Simulation summary

| Formula | Symmetry | System | Functional | Remark | Result | expt. |
|---|---|---|---|---|---|---|
| AlB2-type TiB2 | P6/mmm | +2% biaxial strain in the (0001) plane | r2SCAN | - | intrinsic resistivity at 300 K 7.9 uOhm cm | unstrained TiB2 (P6/mmm): resistivity = 7 μΩ cm |
| Sn1 Ti1 Zn1 | P6₃/mmc, no. 194 | spin polarization neglected | r2SCAN | - | density 7.24 g/cm³; cohesion energy 3.23 eV atom⁻¹; density of states at the Fermi level 1.31 per eV per atom | - |
| Cu2SiO3 | Cmc21 | - | PBEsol | - | volume per atom 11.8 Å³/atom | - |
| In2 La1 Ni3 | P6/mmm, no. 191 | - | r2SCAN | - | volume per atom 18.0 Å³/atom | - |
| CoTe | P63/mmc | - | PBEsol | - | volume per atom 16.7 Å³/atom | - |
| rhombohedral Sb | R-3m | - | SevenNet-0 (machine-learned potential) | - | lowest zone-center optical phonon frequency (negative if imaginary) 97.23 cm^-1 | - |
| In1 Nb6 Rh1 | Pm-3, no. 200 | - | r2SCAN | - | r2SCAN logarithmically averaged phonon energy ħω_log 13.8 meV; clean-limit London penetration depth (r2SCAN) 94 nm; intrinsic coherence length ξ0 from r²SCAN 8 nm; superconducting gap variation over the Fermi surface (r2SCAN) 29 %; λ⟨ω²⟩ (r2SCAN) 360 meV² | - |
| Ge1 Na1 Zn1 | P4/nmm, no. 129 | - | PET-OMat-S (machine-learned potential) | without LO-TO splitting | highest-frequency Γ mode without LO–TO splitting 182 cm^-1 | - |
| Cd2 Pb1 S3 | Cc, no. 9 | Cc site ordering | PBEsol | - | volume per atom 26.9 Å³/atom | - |
| Al2 Ga1 Nb1 | I4/mmm, no. 139 | - | r2SCAN | - | ΔHf -0.46 eV atom⁻¹ | - |
| BaZn2P2 | Pnma | - | r2SCAN+rVV10 | - | volume per atom 20.9 Å³/atom | BaZn2P2 (I4/mmm): volume = 21.37 Å³/atom (diffraction) |
| Ga1 In1 Sr1 Te4 | I222, no. 23 | element: Sr | r2SCAN, harmonic | - | lowest zone-center optical phonon frequency (r2SCAN, negative if imaginary) 40 cm^-1; r2SCAN wavenumber of the highest optical mode at Γ excluding the non-analytical term 214 cm^-1; lowest r2SCAN phonon frequency at zone-boundary points q = G/2 (negative if imaginary) 31 cm^-1; upper limit of the r2SCAN phonon spectrum 218 cm^-1; first moment of the normalized r2SCAN phonon density of states 104 cm^-1; first phonon band gap edge ratio from r2SCAN (upper/lower, 1 when there is no gap) 1.06 | - |
| wolframite InTaO4 | P2/c | temperature: 300, bands: hse06, carriers: holes, doping: 19 | phonons at Γ and the response to a field (r2SCAN) | - | relative permittivity εr (static, AMSET input) 17.0; effective phonon energy for polar optical scattering 68 meV | - |
| Li2YScO4 | P2/c | - | DD-r2SCANH with spin-orbit coupling | - | calculated bandgap energy 7.37 eV | - |
| Ni2TiTe2 | P-3m1 | - | PBE | - | density 6.38 g/cm³; energy above the lowest-energy combination of other phases 5 meV per atom; cohesion energy 4.39 eV atom⁻¹; density of states at the Fermi level 0.46 per eV per atom | - |
| ordered AlP₀.₅As₀.₂₅Sb₀.₂₅ | R3m, no. 160 | (11-20) surface plane, 6.1 Å thick | PBE | - | surface electron affinity χ 5.03 eV | - |
| Al2 C2 Hf1 Nb3 | P3m1, no. 156 | - | LDA | doubtful: it includes the strain energy of another functional's geometry | ΔHf -0.64 eV atom⁻¹ | - |
| O12 Sb5 Y3 | I-43m, no. 217 | - | at 0 K, r2SCAN | - | largest clamped electro-optic coefficient 3.61 pm/V; constant-strain EO figure of merit n³r in the most favorable direction 35.9 pm/V; max. n³r^S/ε (ε parallel to the field) 1.99 pm/V | - |
| B1 C4 N4 Tl1 | I4₁/a, no. 88 | - | r2SCAN | - | electronic part of the relative permittivity (εel) 2.67; lowest Γ-point optical vibrational wavenumber 39 cm^-1; highest phonon frequency at Γ with the non-analytical term correction 2289 cm^-1 | - |
| L21 DyAg₂In | - | - | r2SCAN | - | density 9.82 g/cm³; energy above the lowest-energy combination of other phases -35 meV per atom; density of states at the Fermi level 0.33 per eV per atom | - |
| Nb2Mo2O11 | C2/m | - | r2SCAN | - | ΔHf -2.43 eV atom⁻¹ | - |
| Ti2AlC MAX phase | P63/mmc | -1.5% biaxial strain in the (0001) plane | LDA | - | electronic density of states near the Fermi level (within about 0.2 eV) 0.357 states/eV per atom | - |
| Be1 Na1 Sb1 | P-6m2, no. 187 | - | HSEsol | - | volume per atom 23.3 Å³/atom | Be1 Na1 Sb1 (P63/mmc): volume = 23.10 Å³/atom (diffraction) |
| As4 K3 Mn2 Ta1 | Cm, no. 8 | - | r2SCAN+rVV10 | - | largest altermagnetic band splitting 1.07 eV; avg. altermagnetic splitting ΔE_avg 0.375 eV; E(lowest non-altermagnetic order) − E(lowest altermagnetic order) 0.2 meV per magnetic atom | - |